DFT results

With r²SCAN, we obtain for TaNbNi in Fmmm a bulk modulus B of 218 GPa.
Calculations on AgFSeSr in P4/nmm with r2SCAN+rVV10 yield a shear modulus G of 31 GPa and a Young's modulus of elasticity of 79 GPa.
With r²SCAN, we obtain for Bi2SeS2 in R-3m a ΔHf of -0.39 eV atom⁻¹.
Calculations on GaIn5S7 in P21/m with HSE06 yield a calculated energy gap of 1.12 eV.
With r²SCAN, we obtain for Mg2SiO4 in P-3m1 (at 300 K) an intragrain lattice thermal conductivity along a for a grain size of 100 nm of 5.2 W m⁻¹ K⁻¹, a lattice thermal conductivity along the b axis within a single 100 nm grain of 5.2 W m⁻¹ K⁻¹ and a lattice contribution to the thermal conductivity along c within one grain of size 100 nm of 11 W m⁻¹ K⁻¹.
Calculations on Hf on Al's site next to a vacancy of Al in rhombohedral LaAlO3 in R-3c with HSE06 (remark: the host may rearrange around Hf_Al–v_Al(+1); a level of Hf_Al–v_Al may be missing) yield a net magnetic moment of the defect with charge +1 of 1 Bohr magnetons.
With r²SCAN, we obtain for takedaite (tricalcium borate) a largest phonon frequency in the Brillouin zone of 1370 cm^-1, a highest LO phonon frequency at Γ of 1370 cm^-1, a phonon band center of 481 cm^-1, a Debye temperature θD from the average phonon frequency of 922 K, a largest gap in the vibrational density of states (VDOS) of 286 cm^-1 and a zero-point vibrational energy of 89.4 meV per atom.
With r²SCAN, we obtain for Ag3Al2La in Cmcm a CIE L* of 78, a CIE 1976 a* coordinate of 2, a CIELAB yellow-blue coordinate b* of 3 and a C* value in CIELAB color space of 4.
Calculations on Ce2Co2TiGeH2 in P4mm with PBEsol+SOC yield a net spin moment of 0.06 μB per atom.
Calculations on Be replacing Al (BeAl) in zinc-blende aluminium nitride (under the most favorable growth conditions for the defect) with r2SCAN with HSE06 band edges (remark: further charges may be stable) yield a formation energy at the VBM for charge state 0 of 2.45 eV and a formation energy at the VBM for charge state -1 of 4.02 eV.
Calculations on lutetium disilicate in P21/c with HSE06 yield a calculated minimum vertical gap between the valence and conduction bands of 6.71 eV and a calculated fundamental gap including spin–orbit effects of 6.60 eV. Experiment gives Lu2Si2O7 (C2/m) an optical gap of 7.15 eV (10 K, exciton peak in synchrotron VUV luminescence excitation).
Calculations on MgFe2B6 in Immm with r²SCAN yield a 3d-projected local density of states at the Fermi level per eV per iron atom of 0.31 and a 2p-projected local density of states at the Fermi level per eV per boron atom of 0.074.